Computed values

Task: estimate the PBEsol result for cubic AuSnAs (P213).
Answer: logarithmically averaged phonon energy ħω_log 10.6 meV and λ⟨ω²⟩ 67 meV²

Task: estimate the r²SCAN result for tetragonal ordered PdCd0.5Zn0.5 (P4/mmm).
Answer: ΔHf -0.5 eV/atom

Q: What does r²SCAN+rVV10 give for Ca2AuBi (Fm-3m)?
A: The theoretical density is 7.57 g/cm³, the cohesive energy is 3.62 eV/atom and the DOS at EF is 0.00 per eV per atom.

Task: estimate the PBEsol result for cubic In2Ge2O7 (under 6 GPa pressure).
Answer: volume per atom 10 Å³/atom
In experiments on In2Ge2O7 (C2/m) at ambient pressure, the volume is 12.54 Å³/atom (diffraction).